[GGA-PBEsol] AlB2-type ScB2, P = 20 GPa: lowest q = 0 optical phonon frequency ν_opt (minus sign if imaginary) = 480.1 1/cm, average linear CTE at 300 K = 3.746 ppm/K, CTE perpendicular to c at 300 K = 2.645 ppm/K, c-axis coefficient of thermal expansion (CTE) at 300 K = 5.949 ppm/K, Grüneisen parameter at 300 K = 1.119, C_p at 300 K = 44.97 J/(mol K); vs experiment: ScB2 (P6/mmm) at ambient pressure: linear thermal expansion coefficient 7.1 10⁻⁶/K (293 to 873 K, average over directions), linear thermal expansion coefficient 4.9 10⁻⁶/K (along c, 303 to 1373 K)
[harmonic phonons in HSE06 (as a correction to r²SCAN's)] PdCuCs3S4 (Cmc2_1), element: Cu: upper edge divided by lower edge of the lowest-frequency gap in the HSE06 phonon spectrum (set to 1 without a gap) = 1.12, HSE06 zero-point energy = 28.7 meV per atom, lattice vibrational entropy at 298 K from HSE06 harmonic phonons = 374.4 J/(mol K), heat capacity at 298 K in the harmonic approximation (HSE06) = 209.7 J/(mol K), mean vibration frequency ⟨ω⟩ of copper atoms at the HSE06 level = 202 1/cm, HSE06 mean force constant of Cu = 209 N/m
[PET-OMAD-S (machine-learned potential)] α-Mg: average linear CTE at 300 K = 26.32 ppm/K, Grüneisen parameter at 300 K = 1.611, C_p at 300 K = 24.38 J/(mol K), entropy at 298.15 K = 31.40 J/(mol K); vs experiment: linear thermal expansion coefficient 26 10⁻⁶/K (hexagonal), Grüneisen parameter 1.46 (293 K), heat capacity 24.9 J/(mol K) (298.15 K, evaluated compilation), standard entropy 32.7 J/(mol K) (298.15 K, evaluated compilation)
[PET-OMAD-S (machine-learned potential)] rock salt TlBr (Fm-3m): average linear CTE at 300 K = 31.54 ppm/K, Grüneisen parameter at 300 K = 1.733, C_p at 300 K = 52.02 J/(mol K), entropy at 298.15 K = 123.34 J/(mol K); vs experiment: TlBr (Pm-3m): linear thermal expansion coefficient 51 10⁻⁶/K (293 to 333 K), Grüneisen parameter 2.76, standard entropy 120 J/(mol K) (298 K); TlBr (cubic, Pm-3m): heat capacity 50.54 J/(mol K) (single crystal)
[GGA-PBEsol] Li (Im-3m): average linear CTE at 300 K = 39.12 ppm/K, Grüneisen parameter at 300 K = 0.855, C_p at 300 K = 23.64 J/(mol K), entropy at 298.15 K = 27.45 J/(mol K); vs experiment: linear thermal expansion coefficient 46 10⁻⁶/K (298 K), Grüneisen parameter 0.81, heat capacity 24.8 J/(mol K) (bcc, 298 K), standard entropy 29.12 J/(mol K) (298.15 K)
[PET-OMAD-S (machine-learned potential)] rock salt TiC (Fm-3m): average linear CTE at 300 K = 4.196 ppm/K, Grüneisen parameter at 300 K = 1.191, C_p at 300 K = 35.02 J/(mol K), entropy at 298.15 K = 25.96 J/(mol K); vs experiment: linear thermal expansion coefficient 7.4 10⁻⁶/K (fcc), heat capacity 33.8 J/(mol K) (NaCl type), standard entropy 24.7 J/(mol K) (298 K)
[PET-MAD, harmonic (on a structure that the potential relaxed and DFT didn't)] Ag2PtBr6 (P-3), element: Br: ω_upper/ω_lower of the lowest phonon gap (MLIP, 1 if none) = 1.19, ZPE (MLIP) = 19.5 meV per atom, vibrational entropy at 298 K by a learned potential = 433.8 J/(mol K), harmonic phonon heat capacity at 298 K calculated with a machine-learned potential = 217.8 J/(mol K), bromine phonon band centre from a machine-learned interatomic potential = 114 1/cm, one-dimensional root-mean-square displacement of bromine at 298 K (MLIP) = 0.211 Å
[PET-OMAD-S (machine-learned potential)] RhNb (P4/mmm): lowest q = 0 optical phonon frequency ν_opt (minus sign if imaginary) = 152.2 1/cm, average linear CTE at 300 K = 11.31 ppm/K, CTE perpendicular to c at 300 K = 16.19 ppm/K, c-axis coefficient of thermal expansion (CTE) at 300 K = 1.557 ppm/K, Grüneisen parameter at 300 K = 2.848, C_p at 300 K = 48.96 J/(mol K)
[GGA-PBEsol] Ag (Fm-3m), at 3 GPa: average linear CTE at 300 K = 14.23 ppm/K, Grüneisen parameter at 300 K = 2.368, C_p at 300 K = 25.06 J/(mol K), entropy at 298.15 K = 39.82 J/(mol K); vs experiment: Ag (fcc, Fm-3m) at ambient pressure: linear thermal expansion coefficient 19.2 10⁻⁶/K (273 to 373 K), Grüneisen parameter 2.4 (298 K, from expansion, compressibility and heat capacity), heat capacity 6.095 cal/(mol K), standard entropy 42.6 J/(mol K) (298 K)
[PET-OMAD-S (machine-learned potential)] hcp Ru (P6_3/mmc): entropy at 298.15 K = 26.82 J/(mol K); vs experiment: standard entropy 28.535 J/(mol K) (298.15 K)
[self-consistent phonons (a learned potential corrected by r²SCAN, on DFT's structure as the potential relaxed it when warm)] Ge5Si (Imm2), temperature: 300: lattice vibrational entropy at T = 300 K (SCPH, ML force field corrected to r2SCAN) = 174.0 J/(mol K), temperature above which the structure is dynamically stable by SCPH with a machine-learning potential corrected to r2SCAN = 0.0 K, SCPH anharmonicity σ at T = 300 K excluding zero-point fluctuations (interatomic potential corrected to the r2SCAN level) = 0.15
[GGA-PBEsol] L12 Al3Sc (Pm-3m), P = 15 GPa: lowest q = 0 optical phonon frequency ν_opt (minus sign if imaginary) = 294.1 1/cm, average linear CTE at 300 K = 7.198 ppm/K, Grüneisen parameter at 300 K = 1.351, C_p at 300 K = 85.72 J/(mol K), entropy at 298.15 K = 77.52 J/(mol K); vs experiment: Al3Sc (Pm-3m) at ambient pressure: linear thermal expansion coefficient 16 10⁻⁶/K (polycrystal, 298 to 1173 K, push-rod dilatometry)
[PET-OMAD-S (machine-learned potential)] IrHg2 (P4/mmm): lowest q = 0 optical phonon frequency ν_opt (minus sign if imaginary) = 67.34 1/cm, average linear CTE at 300 K = 8.626 ppm/K, CTE perpendicular to c at 300 K = 8.244 ppm/K, c-axis coefficient of thermal expansion (CTE) at 300 K = 9.390 ppm/K, Grüneisen parameter at 300 K = 1.658, C_p at 300 K = 73.98 J/(mol K)
[PET-OMAD-S (machine-learned potential)] rock-salt SrSe (Fm-3m): average linear CTE at 300 K = 18.03 ppm/K, Grüneisen parameter at 300 K = 1.669, C_p at 300 K = 49.86 J/(mol K), entropy at 298.15 K = 82.30 J/(mol K)
[PBEsol, harmonic] AlGaK (P4/nmm): ratio of upper to lower edge frequency of the lowest phonon band gap (PBEsol, 1 if no gap) = 1.11, PBEsol zero-point energy = 25.7 meV per atom, vibrational contribution to the entropy at T = 298 K from DFT-PBEsol = 116.4 J/(mol K)
[GGA-PBEsol] galena (PbS), starting from the Pmmn structure: average linear CTE at 300 K = 19.19 ppm/K, C_p at 300 K = 50.20 J/(mol K), entropy at 298.15 K = 89.48 J/(mol K); vs experiment: linear thermal expansion coefficient 19 10⁻⁶/K (galena, 300 K), heat capacity 49.6 J/(mol K) (galena, 273 K), standard entropy 91.3 J/(mol K) (cubic, 298 K)
[PBEsol, harmonic] Ac2CaP2 (P4/nmm): ratio of upper to lower edge frequency of the lowest phonon band gap (PBEsol, 1 if no gap) = 1.11, PBEsol zero-point energy = 25.9 meV per atom, vibrational contribution to the entropy at T = 298 K from DFT-PBEsol = 194.0 J/(mol K)
[GGA-PBEsol] In2NP (P-4m2): lowest q = 0 optical phonon frequency ν_opt (minus sign if imaginary) = 85.36 1/cm, average linear CTE at 300 K = 4.612 ppm/K, Grüneisen parameter at 300 K = 0.705, C_p at 300 K = 86.48 J/(mol K), entropy at 298.15 K = 114.24 J/(mol K)
[a learned potential, quasi-harmonic to first order, at constant pressure, on a structure that the potential relaxed and DFT didn't] PdRhLuGe2 (I-4m2): molar heat capacity C_p at 300 K using a machine-learning force field = 121.0 J/(mol K)
[PBEsol, harmonic] ZrGeSi (Cmcm), element: Ge: ratio of upper to lower edge frequency of the lowest phonon band gap (PBEsol, 1 if no gap) = 1, PBEsol zero-point energy = 40.2 meV per atom, vibrational contribution to the entropy at T = 298 K from DFT-PBEsol = 81.3 J/(mol K), vibrational heat capacity at 298 K from PBEsol harmonic phonon calculations = 67.8 J/(mol K), mean vibration frequency ⟨ω⟩ of germanium atoms with the PBEsol functional = 166 1/cm, DFT-PBEsol per-axis ⟨u²⟩^(1/2) of Ge at T = 298 K = 0.071 Å
[GGA-PBEsol] L10 AuCu (P4/mmm): lowest q = 0 optical phonon frequency ν_opt (minus sign if imaginary) = 152.2 1/cm, average linear CTE at 300 K = 14.10 ppm/K, Grüneisen parameter at 300 K = 2.539, C_p at 300 K = 50.16 J/(mol K), entropy at 298.15 K = 80.52 J/(mol K); vs experiment: AuCu (phase not stated): heat capacity 11.9 cal/(mol K) (298.15 K); Cu0.5Au0.5 (alloy, Fm-3m): standard entropy 41.36 J/(mol K) (298.15 K, calorimetry 20-298 K); AuCu (ordered, face-centred tetragonal, P4/mmm): linear thermal expansion coefficient 13.3 10⁻⁶/K (293 K)
[r²SCAN, harmonic] TlLiO2 (I4_1/amd), element: Li: r2SCAN first phonon gap ω_top/ω_bottom (no gap = 1) = 1, ZPVE (r²SCAN) = 44.1 meV per atom, lattice vibrational entropy (r2SCAN, T = 298 K) = 117.2 J/(mol K), average vibrational frequency of Li (r2SCAN) = 225 1/cm, mean force constant of Li (r2SCAN) = 25 N/m
[PET-OMAD-S (machine-learned potential)] Heusler InCu2Ti: lowest q = 0 optical phonon frequency ν_opt (minus sign if imaginary) = 135.5 1/cm, average linear CTE at 300 K = 15.07 ppm/K, Grüneisen parameter at 300 K = 2.094, C_p at 300 K = 97.72 J/(mol K), entropy at 298.15 K = 143.20 J/(mol K)
[GGA-PBEsol] Zn2SrAs2 (P-3m1): lowest q = 0 optical phonon frequency ν_opt (minus sign if imaginary) = 58.57 1/cm, average linear CTE at 300 K = 14.06 ppm/K, CTE perpendicular to c at 300 K = 12.37 ppm/K, c-axis coefficient of thermal expansion (CTE) at 300 K = 17.45 ppm/K, Grüneisen parameter at 300 K = 1.418, C_p at 300 K = 121.90 J/(mol K)
[PBEsol, quasi-harmonic to first order, at constant pressure, with the electrons' part, if any] YB2C2 (Pbam): C_p at 300 K (PBEsol) = 70.5 J/(mol K)
[PET-OMAD-S (machine-learned potential)] CaCl2 (Fm-3m): lowest q = 0 optical phonon frequency ν_opt (minus sign if imaginary) = 158.1 1/cm, average linear CTE at 300 K = 27.25 ppm/K, Grüneisen parameter at 300 K = 2.123, C_p at 300 K = 75.15 J/(mol K), entropy at 298.15 K = 107.46 J/(mol K); vs experiment: CaCl2 (Pnnm): linear thermal expansion coefficient 22.3 10⁻⁶/K (300 to 463 K), heat capacity 72.63 J/(mol K) (298 K), standard entropy 108.4 J/(mol K) (298 K)
[GGA-PBEsol] ZrTa2C3 (Immm): lowest q = 0 optical phonon frequency ν_opt (minus sign if imaginary) = 128.2 1/cm, average linear CTE at 300 K = 5.460 ppm/K, Grüneisen parameter at 300 K = 1.871, C_p at 300 K = 112.68 J/(mol K), entropy at 298.15 K = 117.78 J/(mol K)
[PBEsol, quasi-harmonic to first order, at constant pressure, with the electrons' part, if any] AlHo2Ge2 (P4/mbm): C_p at 300 K (PBEsol) = 123.0 J/(mol K)
[r²SCAN, quasi-harmonic to first order, at constant pressure] MnP2O6 (I-42m): r2SCAN isobaric heat capacity at 300 K = 144.0 J/(mol K)
[GGA-PBEsol] sphalerite ZnSe: average linear CTE at 300 K = 7.408 ppm/K, Grüneisen parameter at 300 K = 0.831, C_p at 300 K = 47.54 J/(mol K), entropy at 298.15 K = 72.32 J/(mol K); vs experiment: linear thermal expansion coefficient 7.8 10⁻⁶/K (sphalerite), Grüneisen parameter 0 (zincblende, low-temperature limit, from thermal expansion), heat capacity 49 J/(mol K) (polycrystal, CVD), standard entropy 16.8 cal/(mol K) (298 K)
[GGA-PBEsol] half-Heusler FeNbSb: lowest q = 0 optical phonon frequency ν_opt (minus sign if imaginary) = 211.7 1/cm, average linear CTE at 300 K = 6.522 ppm/K, Grüneisen parameter at 300 K = 1.620, C_p at 300 K = 69.09 J/(mol K), entropy at 298.15 K = 83.49 J/(mol K); vs experiment: linear thermal expansion coefficient 9 10⁻⁶/K (polycrystal, 99% dense, 300 to 1073 K, push-rod dilatometer)
[GGA-PBEsol] AuBaSb (P6_3/mmc): entropy at 298.15 K = 148.35 J/(mol K)